Calculated properties

Within r2SCAN, Cu2S3Si (Cmc21, orthorhombic) is found to have a Fröhlich coupling constant α for electrons of 0.296, an electron polaron stabilization energy of 15 meV, an electron polaron effective mass of 0.63 m_0, a Fröhlich polaron coupling constant for holes of 0.349, a polaron binding energy for holes of 18 meV and a hole-polaron mass m_pol of 0.85 m_0. Cd4HgSTe4 (R3m) was studied in HISS, where its volume equals 33 A^3/atom. N2SbSnZr4 (P-6m2, hexagonal) was studied in r2SCAN, where its CIELAB lightness equals 79, its CIELAB a* equals -2, its CIELAB b* equals 1 and its CIELAB chroma equals 2. Within r2SCAN, the (001) surface of Ba2Mn2As2O (C2/m) (ending in Ba over As) is found to have a Mn magnetic moment (topmost sites, within atomic spheres) of 3.66 μ_B. ordered CsBa0.5Sr0.5TeF (P4mm, tetragonal) (at a pressure of 4.5 GPa) was studied in GW (G0W0 from HSE06), where its calculated E_gap equals 2.6 eV. GaIrRhV (I-4m2, tetragonal) was studied in r2SCAN, where its partial DOS of V 3d states at E_F per eV and V atom equals 1.20, its partial DOS of Rh 4d states at E_F per eV and Rh atom equals 0.40, its partial DOS of Ir 5d states at E_F per eV and Ir atom equals 0.31, its partial DOS of Ga 4s states at E_F per eV and Ga atom equals 0.015 and its partial DOS of Ga 4p states at E_F per eV and Ga atom equals 0.15. Within HSE06, CoIrLaO6Ra (P1, triclinic) is found to have a calculated E_gap of 1.2 eV. Within r2SCAN+rVV10, C5H3CoN8NaO2 (C2/c) is found to have an in-plane electron effective mass of 25 m_0, an electron density-of-states effective mass of 11 m_0, an effective density of states for electrons at T = 300 K of 9.3e+20 cm⁻³, an energy difference from the first conduction band to the next with the same spin of 0.00 eV, an effective hole mass of 15 m_0 and an in-plane hole effective mass of 9.8 m_0. Within r2SCAN, MgIr2Si (Fm-3m) is found to have a density ρ of 13.58 g/cm^3, an energy above the lowest-energy combination of other phases of 69 meV/atom, an atomisation energy per atom of 5.75 eV per atom and a density of states at the Fermi level of 0.20 per eV per atom. Within HSE06 + spin-orbit coupling, free holes in SSeZr (P3m1, trigonal) is found to have a maximum power factor divided by relaxation time at 300 K of 8.5 ×10¹⁰ W/(m K² s), a maximum power factor divided by relaxation time at 600 K of 25 ×10¹⁰ W/(m K² s) and a maximum power factor divided by relaxation time at 900 K of 45 ×10¹⁰ W/(m K² s). A random substitutional alloy of Ge0.5Mo0.5O2 (P42/mnm, tetragonal) was studied in r2SCAN+U, where its ⟨d_NN(Mo–O)⟩ equals 2.02 Å and its ⟨d_NN(Ge–O)⟩ equals 1.92 Å. Within r2SCAN+rVV10 with dielectric-dependent hybrid r2SCAN band edges, a CdSnAs2(100)/ZnTe(100) junction, coincidence cell 2 (remark: not checked against measurements) is found to have a ΔE_v (CdSnAs2 relative to ZnTe) of 0.61 eV and a ΔE_c (CdSnAs2 relative to ZnTe) of -1.50 eV. Within GAM, cadmium sulfide (CdS) (P42/mnm, tetragonal) is found to have a volume of 28 A^3/atom. In experiments on CdS (F-43m), the volume is 24.81 Å³/atom (diffraction). LiNaPdSe2 (Cmc21, orthorhombic) was studied in r2SCAN, where its effective mass of electrons equals 0.75 m_0. ordered GeTe0.5Se0.5 (R3m, rhombohedral) was studied in GW (G0W0 from HSE06), where its calculated E_gap equals 0.6 eV. Within r2SCAN, HfNiPTa (P21/m, monoclinic) is found to have a N(E_F) with SOC of 0.64 per eV per atom and an E_coh with spin-orbit coupling of 6.26 eV per atom. Cr3FeZr2 (Amm2, orthorhombic) was studied in r2SCAN, where its partial DOS of Zr 4d states at E_F per eV and Zr atom equals 0.80, its partial DOS of Cr 3d states at E_F per eV and Cr atom equals 0.73 and its partial DOS of Fe 3d states at E_F per eV and Fe atom equals 0.64. Within r2SCAN, AlCu4In3Se8 (P1, triclinic) is found to have a wavenumber ν̃ of the most intense IR line of 331 cm^-1, an intensity of the strongest infrared line of 351 km/mol, a total infrared absorption intensity of 2689 km/mol and an ω_LO,max of 352 cm^-1. Within r2SCAN, AgCSe3 (R-3c) is found to have a volume of 22 A^3/atom. Si19Te8 (R3c) was studied in HSE06, where its calculated E_g^dir equals 1.44 eV, its calculated band gap with SOC equals 1.31 eV and its calculated direct gap E_g,dir with spin-orbit coupling included equals 1.31 eV. C6H4Cl2N2O (C2/c) was studied in r2SCAN+rVV10, where its hole effective mass along b equals 1.9 m_0 and its m_h* (16° from a) equals 36 m_0. Within r2SCAN, Ag4Pd2Sr3 (C2/m, monoclinic) is found to have a width of the photon-energy range with hyperbolic dispersion of 0.00 eV and an interband ε_2 averaged over 800–2500 nm of 9.3. LaTe2 (Immm) was studied in r2SCAN + spin-orbit coupling, where its spin-orbit-induced spin splitting in the valence band equals 0.00 meV, its valence-band spin-splitting coefficient α equals 0.00 eV Å, its spin splitting of the conduction band equals 0.00 meV and its spin-splitting strength α in the conduction band equals 0.00 eV Å. CuGa2Li4S8Sb (103) (P-42m, tetragonal) was studied in r2SCAN (remark: may be polar), where its specific surface energy equals 0.6 J/m^2.